DFT results

Crystal & Symmetry & Case & Method & Remark & Average volume per atom [Å³ per atom] & expt. \\
\hline
Ca4Sn3GeN8 & R-3m & - & r²SCAN & - & 13 & - \\
VAs2O7 & P21, no. 4 & - & r²SCAN+U & - & 14 & - \\
HgTb4S2 & R-3m, no. 166 & - & r²SCAN & - & 25 & - \\
Fe10SiGe & C2/m & - & HSE & doubtful & 12 & - \\
Pt3Pd9Hf2Sc2 & Fmm2, no. 42 & - & PET-OMat-S (machine-learned potential) & - & 16 & - \\
zinc-blende beryllium oxide & - & - & HSE & - & 7 & BeO (P63mc): volume = 6.90 Å³/atom (diffraction) \\
C3H12AlN & R3m & at 2 GPa & r²SCAN+D3(BJ)-ATM & - & 8 & - \\
Ni5SbAs & P4/mmm, no. 123 & - & r²SCAN & - & 13 & - \\
KCsH2I4 & I422, no. 97 & 1.5 GPa & GGA-PBEsol & - & 33 & - \\
CdCo2Ge2 & C2/m, no. 12 & - & HISS & - & 14 & - \\
HfTiGe2O8 & Cmmm & - & PET-MAD-S 1.6 (machine-learned potential) & - & 10 & - \\
Zr2TaFe5B2 & P4/mbm & - & r²SCAN & - & 12 & - \\
PtPd2Ba6 & Pnnm, no. 58 & - & r²SCAN & - & 45 & - \\
BiCuSr & P63/mmc, no. 194 & - & LDA & - & 26 & - \\
NiF3 (nickel trifluoride) & R-3, no. 148 & - & r²SCAN & - & 11 & - \\
SnAu & Cmmm, no. 65 & - & GGA-PBEsol & - & 21 & SnAu (P63/mmc): volume = 22.35 Å³/atom (diffraction) \\
C2H4S2 & Pna21, no. 33 & 4.5 GPa & r²SCAN+D4 & - & 11 & - \\
LiScHfCoCu2Al3 & Pm & - & HSE & - & 15 & - \\
K2CoF2Br2 & C2/m & - & CHGNet 0.3.0 (machine-learned potential) & - & 23 & - \\
CuInTe2 (copper indium telluride) & Cm, no. 8 & - & r²SCAN & - & 30 & CuInTe2 (I-42d): volume = 29.33 Å³/atom (diffraction) \\
Ga8Si & Pmna, no. 53 & - & r²SCAN & - & 19 & - \\
AlZn2Sr2 & Immm, no. 71 & - & GGA-PBEsol & - & 25 & - \\
Al3ScN4 & Pm, no. 6 & +2% (100) biaxial strain & vdW-DF2 & - & 12 & - \\
TlSc3B & Pm-3m, no. 221 & - & r²SCAN & - & 20 & volume = 18.47 Å³/atom (diffraction) \\